DFT results

Within r2SCAN meta-GGA, yttrium pyrogermanate (Y2Ge2O7) (No. 2) is found to have a volume of 12.8 Å³/atom. In the lab, Y2Ge2O7 (P41212) shows a volume of 13.02 Å³/atom (diffraction). stage-1 rubidium graphite was studied in vdW-DF3-opt2, where its volume equals 13.2 Å³/atom. Within SOGGA, stannite Cu2HgSnTe4 is found to have a volume of 29.1 Å³/atom. Within PET-OMat-S (machine-learned potential), MoWB4 (R3m) is found to have a volume of 9.2 Å³/atom. Within r2SCAN+D3(BJ), 2H-WS2 (P63/mmc) (at 4 GPa) is found to have a volume of 16.9 Å³/atom. As measured, WS2 (P63/mmc) at ambient pressure has a volume of 17.68 Å³/atom (diffraction). L10 NiFe (P4/mmm) (+3% uniaxial strain along [100]) was studied in MACE-MPA-0 (machine-learned potential) (remark: not the ground state), where its volume equals 11.6 Å³/atom. In experiments on unstrained NiFe (P4/mmm), the volume is 11.49 Å³/atom (diffraction). CaCuSi (No. 109) was studied in r2SCAN meta-GGA, where its volume equals 19.8 Å³/atom. Within r2SCAN meta-GGA, Ta5V3N6 (No. 12) is found to have a volume of 10.9 Å³/atom. Within SevenNet-l3i5 (machine-learned potential), Co3N (P6322) (-0.8% biaxial strain in the (10-10) plane) is found to have a volume of 9.8 Å³/atom. Within r2SCAN meta-GGA, cesium hydrogen monofluorophosphate (CsHPO3F) (No. 2) is found to have a volume of 16.3 Å³/atom. Pb5HgSe6 (No. 12) was studied in r2SCAN meta-GGA, where its volume equals 28.6 Å³/atom. Within GFN1-xTB (tight binding), GaB5N4P2 (No. 187) is found to have a volume of 12.7 Å³/atom.